As₄NbTa (space group P1) | PBEsol+DMFT | γ: 1.062 mJ/(mol K²)
Ti2Au2AlIn (space group Amm2) | PBEsol+DMFT | γ: 18.030 mJ/(mol K²)
SnV₂ (space group I4/mmm), pressurized to 3 GPa | PBEsol+DMFT | γ: 6.780 mJ/(mol K²)
(1 0 1)-oriented Al₅CoPd₄ surface (space group P4/mmm), thickness t = 8.7 Å | PBEsol+DMFT | γ: 14.27 mJ/(mol K²)
GaNiSc₂ (space group P4/mmm) | PBEsol+DMFT | γ: 6.712 mJ/(mol K²)
HfN₂Nb (space group P3̄m1), 2:2 superlattice | PBEsol+DMFT | γ: 3.028 mJ/(mol K²)
Al₅Co₄Pd (space group P4/mmm) | PBEsol+DMFT | γ: 9.17 mJ/(mol K²)
Co₅Pt₆Si (space group Cmmm) | PBEsol+DMFT | γ: 283.7 mJ/(mol K²)
LaPbRuSi (space group P2₁/m) | PBEsol+DMFT | γ: 4.056 mJ/(mol K²)
As₂V₃ (space group P4/m) | PBEsol+DMFT | γ: 22.580 mJ/(mol K²)
NbS₃Sr (space group Pm3̄m) | PBEsol+DMFT | γ: 3.925 mJ/(mol K²)
Te₃V₂ (space group R3̄) | PBEsol+DMFT (remark: not the ground state) | γ: 86.90 mJ/(mol K²)
Co2C (space group Pnnm) | PBEsol+DMFT | γ: 9.624 mJ/(mol K²)
Cr8InGa (space group P4/m), +3% shear strain between [110] and [001] | PBEsol+DMFT | γ: 26.38 mJ/(mol K²)
Fe8GaP4 (space group I4/m) | PBEsol+DMFT | γ: 79.81 mJ/(mol K²)
As₂Ni₂Sr (space group P3̄m1) | PBEsol+DMFT | γ: 8.615 mJ/(mol K²); vs experimental value: As2Ni2Sr (I4/mmm): Sommerfeld coefficient 8.7 mJ/(mol K²) (from 0.7 to 3 K, from the heat capacity, on a single crystal)
MnFeGe2 (space group P4/mmm), P4/mmm order with 33% unlike pairs | PBEsol+DMFT | γ: 15.116 mJ/(mol K²)
CrLuO₄ (space group C2/c) | PBEsol+DMFT | γ: 28.026 mJ/(mol K²)
(101̄0)-oriented CoPdSb₂ surface (space group P3̄m1), thickness t = 10.3 Å | PBEsol+DMFT | γ: 5.308 mJ/(mol K²)
(1 1 0)-oriented Heusler AlCo₂Nb surface (space group Fm3̄m), thickness t = 4.2 Å | PBEsol+DMFT | γ: 12.736 mJ/(mol K²)
AgNi2Ga (space group P4/mmm) | PBEsol+DMFT | γ: 3.080 mJ/(mol K²)
Ta2Ni (space group I4/mmm) | PBEsol+DMFT | γ: 7.566 mJ/(mol K²)
AgCuNi₈ (space group P4/m) | PBEsol+DMFT | γ: 220.0 mJ/(mol K²)
CoNi₂PtSi₂ (space group P4mm) | PBEsol+DMFT | γ: 12.474 mJ/(mol K²)